Computed values

r²SCAN gives pyrite-type TiO2 (Pa-3) (remark: without LO-TO splitting) a top zone-centre optical mode of 686 1/cm. When TiO2 (P42/mnm) is measured, the highest zone-centre phonon is 828 cm⁻¹ (300 K, polarised Raman).

r²SCAN predicts that rhombohedral cadmium zinc selenide CdZn<sub>6</sub>Se<sub>7</sub> (#160) (remark: without LO-TO splitting) has a top zone-centre optical mode of 244 1/cm.

PET-MAD-S 1.6 (machine-learned potential) predicts that trigonal Cl<sub>6</sub>KMgP (#149) (remark: without LO-TO splitting) has a top zone-centre optical mode of 367 1/cm.

SevenNet-l3i5+D3(BJ) (machine-learned potential) gives monoclinic Br<sub>3</sub>Hg<sub>2</sub>I (#8) (at 2 GPa) (remark: without LO-TO splitting) a top zone-centre optical mode of 187 1/cm.

HSE06 gives trigonal zirconium vanadium carbide Zr<sub>4</sub>V<sub>2</sub>C<sub>3</sub> (#157) (remark: without LO-TO splitting) a top zone-centre optical mode of 643 1/cm.

r²SCAN predicts that RbClF6 (R-3m) (remark: without LO-TO splitting) has a top zone-centre optical mode of 584 1/cm.

r²SCAN gives orthorhombic titanium zinc germanide Ti<sub>2</sub>ZnGe<sub>3</sub> (#38) (-2% biaxial strain in the (100) plane) (remark: without LO-TO splitting) a top zone-centre optical mode of 318 1/cm.

rVV10 predicts that rhombohedral Br<sub>6</sub>Cu<sub>2</sub>Te (#148) (remark: without LO-TO splitting) has a top zone-centre optical mode of 193 1/cm.

PBEsol gives cubic calcium disilicide (#212) (remark: without LO-TO splitting) a top zone-centre optical mode of 459 1/cm. In experiments on CaSi2 (layered Zintl phase, R-3m), the highest zone-centre phonon is 415 cm⁻¹ (powder, Raman spectroscopy).

r²SCAN+rVV10 gives triclinic BBaS<sub>3</sub> (#1) (remark: without LO-TO splitting) a top zone-centre optical mode of 951 1/cm.

PBEsol predicts that rhombohedral lanthanum osmium hydride LaOsH<sub>6</sub> (#166) (remark: without LO-TO splitting) has a top zone-centre optical mode of 1958 1/cm.

PBEsol gives trigonal Ga<sub>5</sub>InP<sub>3</sub>Sb<sub>3</sub> (#156) (remark: without LO-TO splitting) a top zone-centre optical mode of 347 1/cm.

r²SCAN gives orthorhombic calcium thiosilicate (#40) (remark: has imaginary modes; without LO-TO splitting) a top zone-centre optical mode of 545 1/cm.

SOGGA gives orthorhombic Ba<sub>4</sub>Bi<sub>2</sub>N<sub>2</sub>PbSr (#65) (remark: without LO-TO splitting) a top zone-centre optical mode of 311 1/cm.

PET-OMat-S (machine-learned potential) predicts that rhombohedral gallium carbide Ga<sub>4</sub>C<sub>3</sub> (#166) (-0.8% biaxial strain in the (0001) plane) (remark: without LO-TO splitting) has a top zone-centre optical mode of 634 1/cm.

SevenNet-l3i5 (machine-learned potential) predicts that tetragonal CIn<sub>2</sub>S (#122) (remark: without LO-TO splitting) has a top zone-centre optical mode of 626 1/cm.